Computed values

According to r²SCAN+U, Cs3SrPu2Br9 (space group P-3m1) has a site-projected magnetic moment of Pu of 5.55 Bohr magnetons.
At the r²SCAN+rVV10 level, AlCr$_3$VTe$_8$ (space group #160) shows a site-projected magnetic moment of Al of 0.03 Bohr magnetons, a site-projected magnetic moment of Cr of 3.08 Bohr magnetons and a site-projected magnetic moment of V of 1.98 Bohr magnetons.
At the r2SCAN level, CaCu$_3$Co$_4$O$_{12}$ (space group #204) shows a site-projected magnetic moment of Co of 0.16 Bohr magnetons and a site-projected magnetic moment of O of 0.03 Bohr magnetons.
At the r²SCAN+rVV10 level, CsCu$_2$PuCl$_8$ (space group #164) shows a site-projected magnetic moment of Cu of -0.39 Bohr magnetons and a site-projected magnetic moment of Pu of 4.04 Bohr magnetons.
At the r²SCAN+U level, K$_3$NpTi$_2$O$_8$ (space group #164) shows a site-projected magnetic moment of Np of 1.82 Bohr magnetons.
According to r2SCAN, Fe$_2$Co$_5$Ni (space group #139) has a site-projected magnetic moment of Fe of 2.95 Bohr magnetons and a site-projected magnetic moment of Ni of 0.72 Bohr magnetons.
At the r²SCAN+U level, Mn$_3$Cr$_2$V(PO$_4$)$_6$ (space group #1) shows a site-projected magnetic moment of V of 0.85 Bohr magnetons.
According to r2SCAN, YbCoC$_2$ (space group #38) has a site-projected magnetic moment of Yb of 0.45 Bohr magnetons and a site-projected magnetic moment of Co of 0.50 Bohr magnetons. Experiment gives it an ordered moment of 1.32 μB (for Yb, the amplitude of a sine-wave modulation, at 1.3 K, by neutron diffraction, on a powder).
According to r2SCAN, La$_4$MgFe (space group #71) has a site-projected magnetic moment of Fe of 2.28 Bohr magnetons.
At the r²SCAN+U+rVV10 level, TlPbVCl$_6$ (space group #149) shows a site-projected magnetic moment of V of 1.76 Bohr magnetons.
According to r2SCAN, La5AuGe2 (space group I4/mcm) has a site-projected magnetic moment of Ge of -0.03 Bohr magnetons.
At the r2SCAN level, Ba$_2$CmIrO$_6$ (space group #225) shows a local magnetic moment on Cm of 6.14 Bohr magnetons, a site-projected magnetic moment of Ir of -0.78 Bohr magnetons and a site-projected magnetic moment of O of -0.10 Bohr magnetons.
According to r²SCAN+rVV10, EuLuCuTe3 (space group Cmcm) has a site-projected magnetic moment of Eu of 6.92 Bohr magnetons.
According to r2SCAN, Cr5Rh (space group Cmmm) has a site-projected magnetic moment of Rh of 0.32 Bohr magnetons.
According to r2SCAN, Ni$_2$Pt$_3$Ag (space group #123) has a site-projected magnetic moment of Ni of 1.04 Bohr magnetons.
According to r2SCAN, NaCu2PdCl6 (space group R-3) has a site-projected magnetic moment of Cu of -0.12 Bohr magnetons, a site-projected magnetic moment of Pd of 0.85 Bohr magnetons and a site-projected magnetic moment of Cl of 0.05 Bohr magnetons.
According to r2SCAN, Ta$_2$CrCo$_3$ (space group #166) has a site-projected magnetic moment of Ta of -0.12 Bohr magnetons, a site-projected magnetic moment of Cr of 1.61 Bohr magnetons and a site-projected magnetic moment of Co of 1.44 Bohr magnetons.
At the r²SCAN+U level, YCu$_3$Pt$_4$O$_{12}$ (space group #204) shows a site-projected magnetic moment of Cu of 0.58 Bohr magnetons, a site-projected magnetic moment of Pt of -0.05 Bohr magnetons and a site-projected magnetic moment of O of 0.06 Bohr magnetons.
At the r²SCAN+U level, CuMg$_{30}$NiO$_{32}$ (space group #123) shows a site-projected magnetic moment of Cu of -0.69 Bohr magnetons and a site-projected magnetic moment of Ni of 1.69 Bohr magnetons.
At the r²SCAN+U level, HgPu$_2$F$_7$ (space group #2) shows a site-projected magnetic moment of Pu of 4.00 Bohr magnetons.
According to r2SCAN, FeRhPt$_4$ (space group #2) has a site-projected magnetic moment of Fe of 3.50 Bohr magnetons and a site-projected magnetic moment of Rh of 1.09 Bohr magnetons.
According to r²SCAN+rVV10, C40H28CuN2O6 (space group P-1) has a site-projected magnetic moment of Cu of 0.72 Bohr magnetons.
At the r²SCAN+U level, Ba$_2$Fe(HP$_2$O$_7$)(P$_2$O$_7$) (space group #1) shows a site-projected magnetic moment of Fe of 4.07 Bohr magnetons.
At the r2SCAN level, ScTa2(P2O7)3 (space group P21/c) shows a site-projected magnetic moment of Ta of 0.20 Bohr magnetons.